Q: What does DFT-r2SCAN give for silver metaborate (AgBO2) (No. 9)?
A: The first-neighbor distance r(B–O) is 1.35 Å and the first-neighbor distance r(Ag–O) is 2.10 Å.

Q: What does r2SCAN+U give for CaCoGe2O6 (C2/c)?
A: The slope of E_g versus pressure is -8.7 meV/GPa, the calculated volumetric deformation potential of the energy gap is 0.91 eV, the calculated dE_g^dir/d ln V is 0.91 eV, the logarithmic volume derivative of the magnetic moment is 0.01 and the bulk modulus of elasticity is 105 GPa.

Q: What does DFT-HSE06 give for Ni_i migration in diamond-cubic silicon (neutral charge state)?
A: The migration energy barrier for 3D percolation is 0.14 eV.

Task: estimate the DFT-r2SCAN result for LaMgAgSn2 (No. 119).
Answer: density of states at the Fermi level 0.64 per eV per atom

Task: estimate the DFT-r2SCAN result for LaZnSn (P63/mmc).
Answer: CIELAB lightness L* 70, a* 5, b* (CIELAB color) -2 and CIELAB chroma 6

Q: What does r2SCAN+rVV10 with HSE06 band edges give for Ge on As's site in orpiment (As2S3) (P21/c) (site 4e at 0.38 0.18 0.01, in the growth that favours it most)?
A: The formation energy E_f of the defect with charge +1 for a Fermi level at the top of the valence band is 0.36 eV, the formation energy E_f of the defect with charge 0 for a Fermi level at the top of the valence band is 1.16 eV and the formation energy E_f of the defect with charge -1 for a Fermi level at the top of the valence band is 2.25 eV.

Q: What does r2SCAN+rVV10 give for CaY4Te5 (I4/m)?
A: The luminous transmittance of a 10 nm thick film is 81 %, the width of the hyperbolic region is 0.00 eV and the average interband ε₂ between 800 and 2500 nm is 6.5.

Task: estimate the DFT-r2SCAN result for Lu4SbSe3 (No. 139).
Answer: bulk elastic modulus 84 GPa

Task: estimate the DFT-PBEsol result for FeNb6O4 (No. 123).
Answer: mass density 7.92 g/cm3, E_compound − E_competing phases 97 meV per atom and N(E_F) 0.45 per eV per atom

Task: estimate the DFT-r2SCAN result for Y6SbS5 (No. 12).
Answer: E_F-referenced center of mass of the occupied S 3p partial DOS -5.44 eV

Task: estimate the DFT-PBEsol result for RbTaF3 (Pm-3m) (-0.75% biaxial strain in the (001) plane).
Answer: average DOS within approximately ±0.2 eV of the Fermi level 1.066 states/eV per atom, strain energy 0.638 meV per atom and mean in-plane stress σ_∥ (positive = tensile) -0.997 GPa

Experimentally, Cu2ZnSnS4 (I-4) has a Debye temperature of 294 K (polycrystal, calorimetric, relaxation calorimetry).
Task: estimate the DFT-PBEsol result for stannite-type CZTS.
Answer: single-crystal elastic constant C44 42.72 GPa, Voigt-Reuss-Hill Poisson ratio ν_VRH 0.329, polycrystalline longitudinal elastic wave velocity v_l 5.080 km s⁻¹, S-wave velocity of the polycrystalline material 2.565 km s⁻¹ and Debye temperature from elastic wave velocities 318.6 K

Q: What does DFT-r2SCAN give for CaAu5Zn (No. 119)?
A: The modulus of the zinc nuclear quadrupole coupling e²Qq/h is 12.2 MHz and the highest nuclear quadrupole resonance frequency of zinc is 3.66 MHz.

As measured, SrIn2O4 (Pnma) has a volume of 13.10 Å³/atom (diffraction).
Task: estimate the r2SCAN+D3 result for CaFe2O4-type strontium indate.
Answer: atomic volume 13.2 Å³/atom

Q: What does vdW-DF-cx give for PtAu4 (Immm)?
A: The ΔH_f is 0.04 eV/atom.

Task: estimate the DFT-r2SCAN result for Ca2VO4 (No. 139).
Answer: S-wave velocity of the polycrystalline material 4.742 km s⁻¹ and Debye temperature from elastic wave velocities 689.7 K

Q: What does MACE-MPA-0 (machine-learned potential) give for Cu9CoSb2 (No. 164)?
A: The atomic volume is 13.8 Å³/atom.

Q: What does optB88-vdW give for Lu2S2Te (No. 71)?
A: The lowest zone-centre optic mode frequency (negative when imaginary) is 26.68 cm⁻¹.

Task: estimate the DFT-r2SCAN result for Rh2CrGe (Fm-3m).
Answer: absorption cross section per particle volume (C_abs/V) for a small sphere immersed in water, 400 to 700 nm 11 μm²/μm³ and absorption cross section per particle volume (C_abs/V) for a small sphere immersed in water, 700 to 1350 nm 6.0 μm²/μm³

Q: What does r2SCAN+U give for Zn2VWO6 (No. 14)?
A: The largest sphere-integrated spin magnetic moment is 1.54 μB, the average spin splitting in the highest 1 eV of occupied states is 0.046 eV, the average spin splitting in the lowest 1 eV of unoccupied states is 0.070 eV and the energy by which the best altermagnetic configuration is favored over the best non-altermagnetic one is 6.0 meV per magnetic atom.

Task: estimate the DFT-r2SCAN result for LaMg6Zn4 (P-6m2).
Answer: free-carrier plasma frequency 4.60 eV, root-mean-square Fermi velocity 8.11 ×10⁵ m/s, product of resistivity and mean free path 19.5 ×10⁻¹⁶ Ω m², minimum plasma frequency 4.03 eV, maximum plasma frequency 5.57 eV and ρλ product along the best axis 13.2 ×10⁻¹⁶ Ω m²

Q: What does perturbation theory (r2SCAN) give for MgCdSn2P4 (I-4)?
A: The electronic contribution to the dielectric constant as entered in AMSET is 9.2.

Q: What does DFT-r2SCAN give for CaPd5B2 (No. 71)?
A: The EFG V_zz (Ca) is 1.67 ×10²¹ V/m², the (V_xx − V_yy)/V_zz at the Ca site is 0.27, the modulus of the calcium nuclear quadrupole coupling e²Qq/h is 1.65 MHz, the highest nuclear quadrupole resonance frequency of calcium is 0.350 MHz, the EFG V_zz (B) is 1.00 ×10²¹ V/m² and the (V_xx − V_yy)/V_zz at the B site is 0.05.

Q: What does DFT-r2SCAN give for Mn5Co (P4/mmm)?
A: The Mn 3d projected DOS at the Fermi level (states/eV per Mn atom) is 0.42 and the Co 3d projected DOS at the Fermi level (states/eV per Co atom) is 0.12.

Task: estimate the DFT-PBEsol result for Ga2GeS (No. 166) (using the Sc2GeS cell parameters).
Answer: average DOS within approximately ±0.2 eV of the Fermi level 0.449 states/eV per atom and average Fermi velocity 8.082 10⁵ m/s

Q: What does DFT-PBEsol give for Re5B6 (P63/mmc)?
A: The shear modulus G is 259 GPa and the modulus of elasticity in tension is 628 GPa.

Task: estimate the DFT-r2SCAN result for Pt2Zn11 (No. 217) (nonmagnetic calculation).
Answer: mass density 10.01 g/cm3, atomisation energy per atom 2.42 eV/atom and N(E_F) 0.11 per eV per atom

Task: estimate the DFT-r2SCAN result for SrRu2O6 (No. 162).
Answer: root-mean-square displacement of Sr along one axis at 298 K 0.091 Å, root-mean-square displacement of Ru along one axis at 298 K 0.071 Å and root-mean-square displacement of O along one axis at 298 K 0.093 Å

Task: estimate the r2SCAN+rVV10 with HSE06 band edges result for rhombohedral Bi2Se3 (0001) with a bcc K (111) overlayer (remark: this method failed a lab check: a barrier's change between two metals on one substrate).
Answer: Schottky barrier to the valence band 1.48 eV

Task: estimate the DFT-r2SCAN result for Ta5W11 (No. 6).
Answer: density of states at the Fermi level 0.37 per eV per atom

Task: estimate the DFT-PBEsol result for ordered Mg0.5Zn0.5Se0.375S0.625 (No. 1).
Answer: low-frequency dielectric constant 8.2

Q: What does DFT-r2SCAN give for Dy2SnS5 (Pbam) (at 600 K)?
A: The κ_L ∥ a (within one 100 nm grain) is 1.1 W/m-K, the lattice thermal conductivity along the b axis within a single 100 nm grain is 1.4 W/m-K and the phonon thermal conductivity in the c direction inside one 100 nm grain is 1.9 W/m-K.